Computed values

Calculations on monoclinic Ga4Te2SeS (space group No. 6) with r2SCAN+D3(BJ) yield a calculated VBM–CBM gap of 0.7 eV. With HSE06 with spin–orbit coupling, we obtain for the AlSb0.25P0.75/Ga0.25Al0.75As heterojunction, (001) orientation, at the in-plane lattice constant of GaAs a band offset VBM(AlP0.75Sb0.25) − VBM(Al0.75Ga0.25As) of 0.067 eV, a calculated energy gap of AlSb0.25P0.75 of 1.504 eV and a calculated energy gap of Ga0.25Al0.75As of 1.961 eV. With r2SCAN with HSE06 band edges, we obtain for an O vacancy defect (Vac_O) in triclinic Nb2O5 (space group No. 1) (on the 1a site, fractional coordinates 0.86, 0.31, 0.41) (remark: further charges may be stable) a ZPL for capture of a valence-band hole (initial charge state +1) of 2.24 eV, a Franck–Condon shift for hole capture at charge +1 of 0.89 eV, an average phonon energy ⟨ħω⟩ for hole trapping at a defect of charge +1 of 80 meV, a lower limit of the Huang-Rhys parameter for hole capture at q = +1 of 11.1 and a PL band maximum ħω_max for radiative capture of a VBM hole in charge state +1 of 1.34 eV. With DFT (r2SCAN), we obtain for the (0001) surface of rhombohedral GeVO2 (space group No. 166) (terminated by half a plane of Ge over O) a surface formation energy of 0.4 J/m². With r2SCAN+rVV10 with HSE06 band edges, we obtain for SrTiO3(100) deposited on Ba3TiS5(001) a band offset VBM(SrTiO3) − VBM(Ba3TiS5) of -2.70 eV and a band offset CBM(SrTiO3) − CBM(Ba3TiS5) of -1.56 eV. With Boltzmann equation in PET-MAD, on a structure that the potential relaxed and DFT didn't, with Cs's mass set to 204.4, we obtain for rhombohedral CsCu3In6SiTe13 (space group No. 146) (temperature: 300, mass of: Cs, mass: 204.4) a relative coherence contribution to the lattice thermal conductivity at 300 K (BTE, machine-learned potential, mass of one element modified) of 9.58 %, a relative contribution of four-phonon processes to the scattering of heat-carrying modes at 300 K, from the Boltzmann transport equation with a machine-learned potential and one element's atomic mass modified of 10.2 %, a Λ50 at 300 K (phonon BTE, MLIP, mass of one element changed) of 66.2 nm, an a-axis phonon thermal conductivity κph at T = 300 K (Boltzmann transport, machine-learned force field, one element's mass artificially changed) of 0.96 W/m·K, a b-axis lattice thermal conductivity κ_lat at 300 K with mass substitution on one element (machine-learned interatomic potential, phonon BTE) of 0.96 W/m·K and a lattice thermal conductivity along the c axis at 300 K (BTE, machine-learning potential) with the atomic mass of one element changed of 0.90 W/m·K. Calculations on Pd3PtTe4 (space group C2/m) with DFT (PBEsol) yield a formation energy of -0.3 eV per atom. With DFT (r2SCAN), we obtain for Ti3Mn2RuSi3 (space group Amm2) a size of the Ru NMR quadrupolar coupling CQ of 125 MHz and a max. NQR freq. (Ru) of 37.3 MHz. Calculations on rhombohedral MgVO3 (space group No. 148) (FM spin arrangement) with HISS yield a maximum spin magnetic moment on a single atom of 0.825 μ_B. Calculations on triclinic CrTi2O5 (space group No. 2) with r2SCAN+U yield a maximum sphere-projected spin moment of 2.44 μ_B and a stabilization energy of the best altermagnetic state over the best competing magnetic state of -55 meV per magnetic atom. Calculations on orthorhombic RuSi (space group No. 62) with DFT (PBEsol) yield a lowest optical-branch frequency at the BZ center (negative for an imaginary mode) of 133.3 cm-1. Calculations on Ge(PO4)(OH) (space group P21/c) with DFT (r2SCAN) yield a conduction-band effective mass 9° off the bc-plane normal of 0.39 m₀, an electron effective mass at 9° from the c axis of 0.50 m₀ and an electron effective mass along the b axis of 0.64 m₀. With revTPSS, we obtain for tetragonal TlAgTe2 (space group No. 119) a formation energy of 0.0 eV per atom. In experiments on it, the formation enthalpy is -71.51 kJ/mol (298 K, EMF). With r2SCAN+rVV10 with HSE06 band edges, we obtain for MoTe2/WSi2N4 bilayer a band offset CBM(MoTe2) − CBM(WSi2N4) of -0.697 eV. Calculations on hexagonal Ba3TaN3Cl2 (space group No. 185) with DFT (r2SCAN) yield a chlorine 3p occupation number per atom of 5.7 and a band center ε_3p − E_VBM of occupied Cl states of -4.21 eV. Calculations on Mg3BN3 (space group P4/mmm) (+2% biaxial strain in the (001) plane) with DFT (r2SCAN) yield an E_strain of 7.031 meV per atom and an average in-plane normal stress (+ tensile, − compressive) of 5.330 GPa. Calculations on cubic TaNi12Si3 (space group No. 229) with DFT (PBEsol) yield a bulk elastic modulus of 240 GPa. With DFT (r2SCAN), we obtain for cubic TiNi2Zn (space group No. 225) (remark: metallic, and in good metals electrons carry most of the heat) a ratio of bulk modulus to shear modulus of 2.91, a longitudinal wave velocity of 5.78 km/s, a sound velocity vT (shear mode) of 2.81 km/s, an average acoustic velocity of 3.15 km/s, a ΘD of 407 K and a glass limit of κ_lat of 1.2 W/m·K. With DFT (r2SCAN), we obtain for a complex of an As antisite on the Ga site and a substitutional In impurity at the Ga site (As_Ga–In_Ga) in GaAs an E_rel (lowest found at r = 5.67 Å, q = +2, zero at the nearest pair) of 0.01 eV. With PET-OMat-S (machine-learned potential), we obtain for trigonal Ge5C (space group No. 156) a lowest optical-branch frequency at the BZ center (negative for an imaginary mode) of 54.73 cm-1. With DFT (r2SCAN), we obtain for orthorhombic YZrSi2 (space group No. 38) an electric field gradient Vzz at Y of -0.88 ×10²¹ V/m², an electric field gradient asymmetry η at the yttrium nucleus of 0.79, an electric field gradient Vzz at Zr of -1.38 ×10²¹ V/m², an electric field gradient asymmetry η at the zirconium nucleus of 0.85, a size of the Zr NMR quadrupolar coupling CQ of 5.86 MHz and a max. NQR freq. (Zr) of 1.59 MHz. Calculations on monoclinic Hf3Zr2Sb2 (space group No. 12) with DFT (r2SCAN) yield a formation energy of -0.5 eV per atom. With r2SCAN with HSE06 band edges, we obtain for interstitial O in beta-Si3N4 (space group P63/m) a full width at half maximum of the emission band at 300 K for electron capture at charge -1 of 0.93 eV. With r2SCAN with HSE06 band edges, we obtain for YPt3 on BeTe(001) (remark: this method failed its lab check) an electron Schottky barrier of 1.58 eV and a hole Schottky barrier of 0.82 eV.